{"compound": "AsHg4InSe4", "space_group": "R3m", "method": "r²SCAN+rVV10", "incompressibility [GPa]": 51}
{"compound": "LiMg3Pb2", "space_group": "Pn-3m", "method": "DFT (r2SCAN)", "incompressibility [GPa]": 36}
{"compound": "Ge4Ni2TiZr", "space_group": "P4mm", "method": "MACE-MPA-0 (machine-learned potential)", "incompressibility [GPa]": 118}
{"compound": "Mg6SnO8", "space_group": "Fm-3m", "method": "DFT (r2SCAN)", "incompressibility [GPa]": 139}
{"compound": "marcasite-type RuAs2", "space_group": "Pnnm", "method": "DFT (r2SCAN)", "incompressibility [GPa]": 163}
{"compound": "LaMgNi2P2", "space_group": "P-3m1", "method": "SevenNet-l3i5 (machine-learned potential)", "incompressibility [GPa]": 129}
{"compound": "NaTlCaS2", "space_group": "C2/m", "method": "DFT (PBEsol)", "incompressibility [GPa]": 39}
{"compound": "ZrSnSe3", "space_group": "C2/m", "method": "r²SCAN+rVV10", "incompressibility [GPa]": 30}
{"compound": "Cu3SeTe3V", "space_group": "R3m", "method": "DFT (r2SCAN)", "incompressibility [GPa]": 36}
{"compound": "C4SiTiW2", "space_group": "P3m1", "method": "hybrid DFT (HSE06)", "incompressibility [GPa]": 227}
{"compound": "theta-CuAl2", "space_group": "I4/mcm", "experiment": "bulk modulus 117 GPa (powder, equation of state fit)", "method": "PET-OMAD, Reuss's bound at 300 K, on a structure that the potential relaxed and DFT didn't", "incompressibility [GPa]": 91}
{"compound": "Cu3NbSTe3", "space_group": "R3m", "method": "r²SCAN+rVV10", "incompressibility [GPa]": 41}
{"compound": "AuSnYb", "space_group": "Imm2", "method": "DFT (r2SCAN)", "incompressibility [GPa]": 72}
{"compound": "Cu4Ge4Ta5", "space_group": "I4/m", "method": "DFT (r2SCAN)", "incompressibility [GPa]": 195}
{"compound": "Cs2Ca2PAs", "space_group": "P4mm", "method": "DFT (PBEsol)", "incompressibility [GPa]": 23}
{"compound": "Cl4CuGa", "space_group": "P-42c", "method": "DFT (r2SCAN)", "incompressibility [GPa]": 14}
{"compound": "Au2In4La", "space_group": "Pnma", "method": "DFT (r2SCAN)", "incompressibility [GPa]": 77}
{"compound": "La2Ni9Y", "space_group": "R-3m", "method": "DFT (r2SCAN)", "incompressibility [GPa]": 129}
{"compound": "M'-lutetium tantalate", "method": "MACE-MPA-0+D3(BJ) (machine-learned potential)", "incompressibility [GPa]": 127}
{"compound": "monoclinic ClKO3", "method": "DFT (PBEsol)", "incompressibility [GPa]": 17}
{"compound": "C22H26F4I2N4O2", "space_group": "P-1", "method": "r²SCAN+rVV10", "incompressibility [GPa]": 14}
{"compound": "Al4SbAs3", "space_group": "P-43m", "method": "r²SCAN+rVV10", "incompressibility [GPa]": 71}
{"compound": "CaF6Ir", "space_group": "R-3", "method": "DFT (r2SCAN)", "incompressibility [GPa]": 15}
{"compound": "Ca2P3Pd6", "space_group": "P-62m", "method": "DFT (r2SCAN)", "incompressibility [GPa]": 121}
{"compound": "In3S2Te2", "space_group": "C2/m", "method": "PET-OMat-S (machine-learned potential)", "incompressibility [GPa]": 35}
{"compound": "AsP2Sc4", "space_group": "Cmcm", "method": "DFT (r2SCAN)", "incompressibility [GPa]": 91}
{"compound": "Cu2In2NiPdTi2", "space_group": "P-4m2", "method": "DFT (r2SCAN)", "incompressibility [GPa]": 148}
{"compound": "As2NbSi2Ti", "space_group": "P4mm", "method": "DFT (r2SCAN)", "incompressibility [GPa]": 148}
{"compound": "AuTiZn2", "space_group": "Fm-3m", "method": "DFT (PBEsol)", "incompressibility [GPa]": 140}
{"compound": "CuNiZr", "space_group": "I4mm", "method": "DFT (PBEsol)", "incompressibility [GPa]": 155}
{"compound": "SbSe3Tl3", "space_group": "P2_13", "method": "r²SCAN+rVV10", "incompressibility [GPa]": 24}
{"compound": "La3BiSe6", "space_group": "Cmc21", "method": "DFT (r2SCAN)", "incompressibility [GPa]": 46}